Q: What does HSE give for O1 P1 Y1 Zn1 (space group R3̄m)?
A: The calculated E_g (direct) is 2.10 eV and the calculated energy gap including spin-orbit interaction is 2.03 eV.

Task: estimate the r²SCAN result for Cr1 Ge2 S14 Y6 (space group P1).
Answer: calculated E_g (direct) 0.66 eV

Task: estimate the r2SCAN+rVV10 result for B3 Ba5 F1 O9 (space group Pnma).
Answer: calculated E_g (direct) 4.64 eV
When it is measured, the optical gap is 5.42 eV (orthorhombic, Sr5(BO3)3F type, single crystal, 80 K, optical absorption).

Q: What does HSE give for Br1 F1 Zn1 (space group P2₁/c)?
A: The calculated E_g (direct) is 5.19 eV and the calculated energy gap including spin-orbit interaction is 5.04 eV.

Task: estimate the HSE result for Mn2 O4 Zn1 (space group I4₁/amd).
Answer: calculated E_g (direct) 3.02 eV
Experiment gives Mn2 O4 Zn1 (I41/amd) a band gap of 1.7 eV (spinel, p-type).

Task: estimate the HSE result for Ba1 Br5 Mn1 (space group C2/c).
Answer: calculated E_g (direct) 1.51 eV

Task: estimate the r²SCAN result for O19 Si8 Tl2 Zn2 (space group C2).
Answer: calculated E_g (direct) 4.68 eV and calculated energy gap including spin-orbit interaction 4.33 eV

Task: estimate the HSE result for Ba2 O4 Zr1 (space group Pbam).
Answer: calculated E_g (direct) 4.56 eV and calculated energy gap including spin-orbit interaction 4.46 eV

Task: estimate the HSE result for Cs2 Te2 (space group Pbam).
Answer: calculated E_g (direct) 1.92 eV

Task: estimate the HSE result for Be1 Ga1 Hf1 Ir1 (space group F4̄3m).
Answer: calculated E_g (direct) 1.12 eV and mass density 12.76 g/cm3

Task: estimate the HSE result for C23H32O6 (space group P1).
Answer: calculated E_g (direct) 4.80 eV and calculated energy gap including spin-orbit interaction 4.77 eV

Q: What does r2SCAN+U give for Ba3 Ca1 Np2 O9 (space group C2)?
A: The calculated E_g (direct) is 1.78 eV and the calculated energy gap including spin-orbit interaction is 1.51 eV.

Task: estimate the HSE result for As1 Ge1 (space group R3m).
Answer: calculated E_g (direct) 0.90 eV, calculated energy gap including spin-orbit interaction 0.19 eV and calculated direct gap E_g,dir with spin-orbit coupling included 0.88 eV
In experiments on As1 Ge1 (monoclinic layered, C2/m), the band gap is 0.8 eV (single crystal, 77 K, scanning tunnelling spectroscopy).

Q: What does HSEsol give for Ba1 Mn2 P2 (space group I4/mmm)?
A: The calculated E_g (direct) is 1.22 eV.

Task: estimate the r2SCANh result for wolframite-type MgMoO4 (space group P2/c).
Answer: calculated E_g (direct) 3.82 eV, calculated energy gap including spin-orbit interaction 3.79 eV, mass density 4.73 g/cm3 and decomposition energy (negative if stable) 9 meV/atom
Experimentally, MgMoO4 (C2/m) has an optical gap of 4.97 eV (the energy at which the edge's Urbach tails converge, from 100 to 500 K, by optical absorption, on a single crystal) and a band gap of 4.97 eV (single crystal, optical absorption edge).

Task: estimate the HSE result for Ag2 O6 Te1 Ti1 (space group R3).
Answer: calculated E_g (direct) 2.43 eV and calculated energy gap including spin-orbit interaction 2.36 eV